Values from experiment

[lab-measured] TiFe (Pm-3m, Z = 1): cell volume = 26.36 Å³
[lab-measured] NaInAs2O7 (C2/c, 88 atoms per cell, 293 K, diffraction): cell volume = 1153 Å³
[lab-measured] ZrC (Fm-3m, Z = 4): cell volume = 103.4 Å³
[lab-measured] HfGa2 (HfGa2 type, I41/amd, Z = 8): cell volume = 416.6 Å³
[lab-measured] BaSn2 (EuGe2-type hexagonal (hP3), P-3m1, Z = 1, earlier experiment): cell volume = 103.9 Å³
[lab-measured] LaSF (P4/nmm, 6 atoms per cell, powder X-ray diffraction): cell volume = 113.7 Å³
[lab-measured] YbCeSe3 (Cmcm, 20 atoms per cell): cell volume = 519.6 Å³
[lab-measured] Sr4I6O (P63mc, Z = 2, 150 K, diffraction): cell volume = 787 Å³